Simulation summary

Ge5Si11 (space group P1); r²SCAN; E_hull: 7 meV per atom; cohesive energy (E_coh): 4.41 eV atom⁻¹; theoretical density: 3.34 g/cc
C2H7N4O5PZn (space group P21/c); r2SCAN+rVV10; E_hull: 14 meV per atom; cohesive energy (E_coh): 4.52 eV atom⁻¹; theoretical density: 2.51 g/cc
C11H13NO (space group P21); r2SCAN+rVV10; E_hull: 121 meV per atom; cohesive energy (E_coh): 4.88 eV atom⁻¹; theoretical density: 1.31 g/cc
Sr2MgBi2 (space group Cmc21); r2SCAN+rVV10; E_hull: 0.0 meV per atom; cohesive energy (E_coh): 3.13 eV atom⁻¹; theoretical density: 5.82 g/cc; ΔEf with SOC: -0.945 eV atom⁻¹
RhSbS3 (space group P21/m); r2SCAN+rVV10; E_hull: 100 meV per atom; cohesive energy (E_coh): 3.98 eV atom⁻¹; theoretical density: 5.17 g/cc; ΔEf with SOC: -0.403 eV atom⁻¹
Li3LaPu2S6 (space group C2/m); r²SCAN; E_hull: 30 meV per atom; cohesive energy (E_coh): 4.71 eV atom⁻¹; theoretical density: 5.25 g/cc; ΔEf with SOC: -1.955 eV atom⁻¹
Bi2OS2 (space group P4/nmm); r2SCAN+rVV10; E_hull: 0.0 meV per atom; cohesive energy (E_coh): 3.61 eV atom⁻¹; theoretical density: 7.63 g/cc; ΔEf with SOC: -0.640 eV atom⁻¹
CaAlCl5 (space group C2/c); r2SCAN+rVV10; E_hull: 55 meV per atom; cohesive energy (E_coh): 4.00 eV atom⁻¹; theoretical density: 2.00 g/cc
Na5MnO4 (space group Pmn21); r2SCAN+U; E_hull: 21 meV per atom; theoretical density: 2.91 g/cc
C6H14N4 (space group C2/c); r2SCAN+rVV10; E_hull: 200 meV per atom; cohesive energy (E_coh): 4.16 eV atom⁻¹; theoretical density: 1.21 g/cc
C40H18F10O8 (space group P-1); r2SCAN+rVV10; E_hull: 422 meV per atom; cohesive energy (E_coh): 5.34 eV atom⁻¹; theoretical density: 1.70 g/cc
KCd2SbBr8 (space group P2/m); r2SCAN+rVV10; E_hull: 86 meV per atom; cohesive energy (E_coh): 2.52 eV atom⁻¹; theoretical density: 4.51 g/cc; ΔEf with SOC: -0.997 eV atom⁻¹
La2CoSnO6 (space group C2/m); r2SCAN+U; E_hull: 13 meV per atom; theoretical density: 6.99 g/cc; ΔEf with SOC: -2.773 eV atom⁻¹
Fr2PbF4 (space group I4/mmm); r²SCAN; E_hull: 3 meV per atom; theoretical density: 6.77 g/cc; ΔEf with SOC: -2.648 eV atom⁻¹
demicheleite-(I) (bismuth sulfoiodide); r2SCAN+rVV10; E_hull: 0.0 meV per atom; cohesive energy (E_coh): 2.86 eV atom⁻¹; theoretical density: 6.59 g/cc; ΔEf with SOC: -0.401 eV atom⁻¹; vs observed: density 6.87 g/cm³ (298 K, X-ray), formation enthalpy -121.2 kJ/mol (powder, 298 K, EMF with an ionic-liquid electrolyte)
Mg2HgSe3 (space group Cc); r2SCAN+rVV10; E_hull: 33 meV per atom; cohesive energy (E_coh): 3.11 eV atom⁻¹; theoretical density: 4.99 g/cc; ΔEf with SOC: -1.037 eV atom⁻¹